Crystal	Symmetry	System	Method	Remark	Result	expt.
Li₂DyZrF₈	I-4, #82	lithium vacancy migration, ion charge: 1, path: the easiest	HSE06 on a learned potential's paths	-	Em 0.52 eV	-
SrNiSn₂	Cmcm, #63	-	r²SCAN	-	elastic constant C44 40.0 GPa; elastic constant C55 31.9 GPa; elastic constant C66 28.9 GPa	-
Pd₇Au	Fm-3m, #225	-	GGA-PBEsol	-	lowest optical phonon frequency at Γ (imaginary shown as negative) 91.68 1/cm	-
YPtSn	Pnma, #62	-	r²SCAN	metallic, and in good metals electrons carry most of the heat	ratio of bulk modulus to shear modulus 2.56; longitudinal sound velocity 4.20 km s⁻¹; transverse elastic wave velocity vt 2.13 km s⁻¹; average sound velocity 2.39 km s⁻¹; θ_Debye 254 K; minimum lattice thermal conductivity 0.60 W m-1 K-1	-
Hf₄NiIr	I422, #97	-	r²SCAN	-	μ_0M_s 0.048 T; DOS spin polarization at EF -5 %	-
SrPtO3	Cmcm	at 300 K	r²SCAN	-	third- to second-order force ratio F3/F2 in percent at classical thermal displacements 14; four-phonon scattering as a percentage of all scattering of heat-carrying phonons 5; Wigner coherence term as a percentage of total κL 1	-
Y₂In₅Sn	Pbam, #55	-	r²SCAN	-	unscreened plasma frequency 5.22 eV; RMS Fermi velocity 8.07 ×10⁵ m/s; ρλ 15.9 ×10⁻¹⁶ Ω m²; lowest Drude plasma frequency 4.98 eV; maximum plasma frequency 5.51 eV; product of resistivity and electron mean free path along the most favourable axis 14.8 ×10⁻¹⁶ Ω m²	-
LaTlInBiSe₄	P2/m, #10	-	GGA-PBEsol	-	E_form -0.85 eV atom⁻¹	-
scheelite-type potassium perrhenate	-	-	GW (G₀W₀@r²SCAN)	-	calculated energy gap 7.32 eV	-
NbVSi	Pnma, #62	-	r²SCAN	-	incompressibility 207 GPa	-
BiVO₄ (bismuth vanadate)	Cmcm, #63	-	r²SCAN	-	V quadrupolar coupling magnitude 1.55 MHz; highest-frequency V NQR line 0.331 MHz	BiVO4 (C2/c): quadrupole coupling 4.97 MHz (for V, for ⁵¹V, by solid-state nuclear magnetic resonance, on a polycrystal)
MgAgAsO₄	Cmcm, #63	-	GGA-PBEsol	-	volume per atom 12.0 Å^3/atom	-
Cu3PSe4	I-42m	Zn on Cu's site, site 4d at 0 0.5 0.25, in the growth that favours it most	r²SCAN with HSE06 band edges	further charges may be stable	formation energy at the VBM for charge state +1 0.26 eV; formation energy at the VBM for charge state 0 1.18 eV	-
Ga4Al2N5As	P3m1	O substituting for N (site 5 of 5), 1 in 15	r²SCAN	-	density of states within about 0.4 eV of the Fermi energy 0.133 states/eV per atom	-
Cu₃TiO₄	C2/m, #12	-	r²SCAN+U and HSE06	-	frequency ω of the strongest infrared-active mode 249 1/cm; absolute infrared intensity of the most intense band 2667 km/mol; total infrared intensity 7176 km/mol	-
HfSe₂ (hafnium diselenide)	P2₁/c, #14	-	GGA-PBEsol	-	lowest optical phonon frequency at Γ (imaginary shown as negative) 53.52 1/cm	-
Zr₂Cr₃Ru	Cmcm, #63	-	r²SCAN	-	site-projected magnetic moment of Zr -0.18 μ_B; site-projected magnetic moment of Ru 0.03 μ_B	-
InMnF₃ (100) surface	Ama2, #40	film 8.1 angstroms in thickness	BEEF-vdW	not the ground state	net magnetization 1.00 Bohr magnetons per atom	-
VCrPd₁₄	P4/mmm, #123	-	r²SCAN	-	electric field gradient Vzz at V -0.82 ×10²¹ V/m²; V quadrupolar asymmetry parameter ηQ 0.00; V quadrupolar coupling magnitude 1.03 MHz; highest-frequency V NQR line 0.220 MHz; electric field gradient Vzz at Cr 1.47 ×10²¹ V/m²; Cr quadrupolar asymmetry parameter ηQ 0.00	-
SiTe₂ (silicon ditelluride)	R-3m, #166	-	optB86b-vdW	-	D_calc 5.63 g/cm³; decomposition energy ΔEd (compound minus competing phases) 79 meV/atom; density of states at the Fermi energy 0.56 per eV per atom	SiTe2 (phase not stated): density 4.39 g/cm³
SnGeO4	I41md	interstitial H, in the growth that favours it most	r²SCAN with HSE06 band edges	-	formation energy ΔEf with the Fermi level at the center of the bandgap -0.27 eV	-
SrIr2Ge2	I4/mmm	-	r²SCAN with spin–orbit coupling	The undoped crystal's own electrons and holes change the coefficient by 10 μV/K or more up to 10²¹ per cm³ at 300 K, up to 10²¹ at 600 K and up to 10²¹ at 900 K, and the second set's often at heavier doping and lower temperature too. Those values, of which some even have their sign reversed, hang on the overlap, and on giving electrons and holes the same relaxation time. HSE06 gives these bands no gap	Seebeck coefficient Sa of the undoped material at room temperature -1 uV/K; Seebeck coefficient Sa of the undoped material at 600 K -2 uV/K; Seebeck coefficient Sa of the undoped material at 900 K -3 uV/K; thermopower S (undoped, c direction, 300 K) 0 uV/K; thermopower S (undoped, c direction, 600 K) 0 uV/K; thermopower S (undoped, c direction, 900 K) -1 uV/K	-
Fr₂CoO₃	Cmcm, #63	-	r²SCAN	-	magnetic transition temperature (MFA) 1040 K; Weiss temperature θW -1050 K; spin wave (SW) bandwidth WSW 118 meV; maximum magnon velocity v_max 54 km s⁻¹; lowest magnon velocity 6.0 km s⁻¹	-
Mg2VWO6	P21/c	-	r²SCAN+U	-	hole eff. mass (b direction) 2.2 m₀; hole effective mass at 4° from the a axis 2.8 m₀; hole effective mass at 4° from the normal to the ab plane 12 m₀	-
TiPd₆Zn₅	P2/m, #10	-	r²SCAN	-	imaginary dielectric function ε2 (interband only) at 0.5 eV 68; imaginary dielectric function ε2 (interband only) at 0.75 eV 43; imaginary dielectric function ε2 (interband only) at 1 eV 35; imaginary dielectric function ε2 (interband only) at 1.25 eV 32; imaginary dielectric function ε2 (interband only) at 1.5 eV 30; imaginary dielectric function ε2 (interband only) at 2 eV 25	-
Y₅Zn₂Al	I4/mcm, #140	-	r²SCAN	-	Y 4d projected DOS at the Fermi level (states/eV per Y atom) 0.99; Zn 3d projected DOS at the Fermi level (states/eV per Zn atom) 0.013; Al 3p projected DOS at the Fermi level (states/eV per Al atom) 0.87	-
olivine-type calcium orthogermanate	-	Vac_O, Wyckoff position 8d at (0.16, 0.54, 0.28)	r²SCAN with HSE06 band edges	further charges may be stable	ZPL energy for electron capture by the +2 charge state 2.78 eV; lattice reorganization energy λ (e⁻ capture, initial q = +2) 2.01 eV; mean phonon energy ħω for electron capture at q = +2 15 meV; lower-bound Huang-Rhys factor for capture of an electron by the defect with charge +2 131.9; configuration-coordinate crossing-point barrier for electron capture by the +2 charge state 0.07 eV	-
Sr2YAlO5	P21	-	r²SCAN	-	calculated minimum direct band gap 4.07 eV	-
Sc₂Cu₂P₃	C2/m, #12	-	r²SCAN	-	elastic constant C11 205 GPa; elastic constant C12 48.3 GPa; elastic constant C13 69.9 GPa; elastic constant C22 210 GPa; elastic constant C23 75.8 GPa; elastic constant C33 196 GPa	-
Mg₃Sc₂Si₃O₁₂	Ia-3d, #230	-	r²SCAN	-	D_calc 3.51 g/cm³; decomposition energy ΔEd (compound minus competing phases) 90 meV/atom; atomization energy per atom 6.25 eV atom⁻¹	-
YAgAl	P-62m, #189	-	HSE03+SOC	-	calculated energy gap 0.00 eV	-
GeS₃	C2/m, #12	-	r²SCAN+rVV10	-	volume per atom 25.8 Å^3/atom	-